compound & symmetry & system & lab value & method & remark & result \\
\hline
MgSn3 & I4/mmm & In substituting for Sn (site 2 of 2), 1 in 24 & - & BEEF-vdW & doubtful: it includes the strain energy of another functional's geometry & substitution energy -0.13 eV \\
Cu$_2$O(110)/ZnGa$_2$O$_4$(110) stack & - & - & - & r2SCAN+rVV10 & - & work of separation 1.32 J/m²; shortest distance across 1.82 Å; interface dipole -0.288 eV \\
YZrN$_2$ & R$\bar{3}$m, #166 & - & - & r2SCAN with the coupling to phonons & - & Sommerfeld coefficient γ in r2SCAN 3.20 mJ/(mol K²) \\
MgPt/a-ZrO$_2$ & - & - & - & r2SCAN & a learned potential made the glass; this method failed a lab check: effective work function on HfO₂ & effective work function 3.882 eV \\
Rb$_2$NbSeBr$_3$Cl$_2$ & Fmm2, #42 & - & - & r2SCAN+D3(BJ)-ATM & doubtful: it includes the strain energy of another functional's geometry & formation energy -1.70 eV/atom \\
MnFe6Ga6 & Immm & - & - & PET-OMat-S (machine-learned potential) & - & volume 13.8 Å³/atom \\
In$_2$Al$_2$PAs$_3$ & Cmm2, #35 & - & - & PBEsol & - & volume 24.7 Å³/atom \\
Nb$_3$N$_2$ & R$\bar{3}$c, #167 & - & - & r2SCAN & - & interband ε2 (3 eV) 16; interband ε2 (5 eV) 9.3 \\
ErNi₄As₂ & No. 136 & - & - & r2SCAN & - & mean Bader basin volume (Er) 14.4 Å³; mean Bader basin volume (Ni) 11.8 Å³; mean Bader basin volume (As) 17.1 Å³ \\
MgRe$_2$Al & P4mm, #99 & (001) surface & - & r2SCAN & - & surface energy 1.14 J/m2 \\
NaAcFeH6 & P3m1 & - & - & r2SCAN & - & energy above hull 0.0 meV/atom; cohesive energy 2.99 eV/atom; density 5.52 g/cm³; formation energy with spin-orbit coupling -0.403 eV/atom \\
hafnium titanate & P$\bar{1}$, #2 & fluorine substitutional on oxygen ($\mathrm{F_{O}}$), Wyck. 2i, x/a = 0.22, y/b = 0.08, z/c = 0.88 & - & r2SCAN with HSE06 band edges & - & transition level below conduction band (+1/0) 1.01 eV \\
ZrCrFe & Amm2, #38 & - & - & r2SCAN & - & states at the Fermi level 0.85 per eV per atom \\
Zr(PO4)F & C2/c & - & - & r2SCAN & - & strongest infrared line 1023 cm-1; strongest infrared line's intensity 2183 km/mol; total infrared intensity 7947 km/mol; highest polar longitudinal frequency 1211 cm-1 \\
Mn$_5$B$_3$ & I4/mcm, #140 & double counting: fixed, bands: r2scan, kelvin: 600 & - & r2SCAN+DMFT at 600 K with a fixed double counting, paramagnetic & - & paramagnet's gap by DMFT 0.0 eV; paramagnet's largest lasting local moment along one axis by DMFT 0.90 μB; largest instantaneous local moment along one axis by DMFT 2.13 μB \\
TiTa$_2$Nb & F$\bar{4}$3m, #216 & - & - & r2SCAN & - & magnetisation 0.20 T; spin polarisation at Fermi level 2 % \\
titanium tritelluride & P2$_1$/m, #11 & - & - & rev-vdW-DF2 & - & formation energy -0.51 eV/atom \\
K2BaFeO4 & I-4 & - & - & r2SCAN+U & - & distance to the next valence band of its spin 0.01 eV \\
gallium(II) telluride & C2/m, #12 & - & GaTe (P63/mmc): smallest direct gap 1.45 eV (film, optical transmission); GaTe (layered, C2/m): band gap 1.8 eV (0 K) & r2SCAN+rVV10 & - & calculated least direct gap 1.09 eV; calculated band gap with spin-orbit coupling 0.58 eV \\
SrCaMnTe3 & Cmcm & - & - & HSE06 & - & calculated band gap 2.17 eV \\
FrRu2O8 & R-3m & - & - & r2SCAN & - & permittivity at 633 nm (ε1) 5.0; permittivity at 633 nm (ε2) 0.01 \\
Nb$_9$O$_{21}$(PO$_4$) & C2, #5 & - & - & r2SCAN & - & formation energy -2.86 eV/atom \\
Al$_5$As$_2$P$_3$ & R3m, #160 & biaxially strained by -1.5% in the (0001) plane & - & r2SCAN+D4 & - & calculated band gap 1.46 eV \\
SrSc2(SeO3)4 & P-1 & interstitial Sr, in the growth that favours it most & - & r2SCAN with HSE06 band edges & further charges may be stable & formation energy with Fermi level in mid gap 3.69 eV \\